{"compound": "Pd12CuSn3", "space_group": "P4/mmm", "method": "GGA-PBEsol", "mean atomic volume [Å³ per atom]": 15.2}
{"compound": "Ba4Ni", "space_group": "No. 43", "system": "-1% (001) biaxial strain", "method": "r²SCAN", "mean atomic volume [Å³ per atom]": 51.3}
{"compound": "β-hafnium molybdate", "system": "+2% (001) biaxial strain", "method": "HSE06", "mean atomic volume [Å³ per atom]": 13.3}
{"compound": "Sr2Ca4TeSeS4", "space_group": "No. 5", "method": "r²SCAN", "mean atomic volume [Å³ per atom]": 26.7}
{"compound": "PbGe5", "space_group": "No. 11", "method": "GGA-PBEsol", "mean atomic volume [Å³ per atom]": 25.6}
{"compound": "D022 VPt3", "space_group": "No. 139", "system": "-3% strain applied along the [001] axis", "method": "r²SCAN", "mean atomic volume [Å³ per atom]": 14.6, "measured": "unstrained VPt3 (I4/mmm): volume = 14.58 Å³/atom (diffraction)"}
{"compound": "sodium bismuth disulfide", "space_group": "No. 166", "method": "SCAN+rVV10", "mean atomic volume [Å³ per atom]": 30.0}
{"compound": "Mg2Zn2S3Se", "space_group": "Pm", "system": "+1.6% uniaxial strain along [010]", "method": "r²SCAN-L", "mean atomic volume [Å³ per atom]": 21.9}
{"compound": "zinc-blende GaSb", "space_group": "F-43m", "method": "HSE06", "mean atomic volume [Å³ per atom]": 28.9}
{"compound": "dimagnesium germanide", "space_group": "No. 62", "system": "+1.6% (001) biaxial strain", "method": "LDA", "mean atomic volume [Å³ per atom]": 20.0}
{"compound": "LiMo2O3(OH)", "space_group": "Cm", "method": "r²SCAN+U", "mean atomic volume [Å³ per atom]": 10.5}
{"compound": "AuAl", "space_group": "No. 62", "method": "LDA", "mean atomic volume [Å³ per atom]": 16.7}
{"compound": "KLiMgO2", "space_group": "No. 12", "method": "r²SCAN", "mean atomic volume [Å³ per atom]": 12.9}
{"compound": "barium borophosphate", "space_group": "No. 152", "method": "r²SCAN", "mean atomic volume [Å³ per atom]": 12.9, "measured": "volume = 12.77 Å³/atom (diffraction)"}
{"compound": "TaRu5CoAl5", "space_group": "No. 119", "method": "r²SCAN", "mean atomic volume [Å³ per atom]": 13.4}
{"compound": "L12 ScRh3", "method": "r²SCAN", "mean atomic volume [Å³ per atom]": 14.8, "measured": "volume = 14.83 Å³/atom (diffraction)"}